As measured, CsSbP2O8 (P-3, 12 atoms per cell, 293 K, diffraction) is found to have a cell volume of 186 Å³.
As measured, C6H9N4O (P-1, 40 atoms per cell, 123 K, diffraction) is found to have a cell volume of 377.7 Å³.
V2PC (P63/mmc, Z = 2) was studied experimentally, and its cell volume equals 89.63 Å³.
As measured, CaSnO3 (R-3, hexagonal axes, 30 atoms per cell, diffraction) is found to have a cell volume of 398.6 Å³.
Al12Mg17 (I-43m, Z = 2, precipitate in SiC whisker/AZ91 composite) was studied experimentally, and its cell volume equals 1178 Å³.
MoSe2 (P63/mmc, 6 atoms per cell, powder XRD) was studied experimentally, and its cell volume equals 121.3 Å³.
PrSi2 (β, α-ThSi2 type, I41/amd, Z = 4) was studied experimentally, and its cell volume equals 234 Å³.
As measured, Dy4RhMg (F-43m, 96 atoms per cell, single crystal, single-crystal X-ray diffraction) is found to have a cell volume of 2554 Å³.
BaHfB2O6 (R3c, hexagonal axes, Z = 6, 295 K, diffraction) was studied experimentally, and its cell volume equals 779.9 Å³.
As measured, S (Fddd, 128 atoms per cell, diffraction) is found to have a cell volume of 3267 Å³.
Mg3La (DO3, Fm-3m, 16 atoms per cell) was studied experimentally, and its cell volume equals 420.2 Å³.
As measured, K2TeBr6 (P21/c, 18 atoms per cell, diffraction) is found to have a cell volume of 605 Å³.
As measured, GaAs (sphalerite, F-43m, Z = 4, 298 K) is found to have a cell volume of 180.7 Å³.
LuMn6Ge6 (P6/mmm, Z = 1, diffraction) was studied experimentally, and its cell volume equals 191.7 Å³.
As measured, Na2ZrSi2O7 (P-1, 24 atoms per cell, diffraction) is found to have a cell volume of 302.8 Å³.
K2Pb2O3 (cubic, I213, 28 atoms per cell, X-ray diffraction) was studied experimentally, and its cell volume equals 596.9 Å³.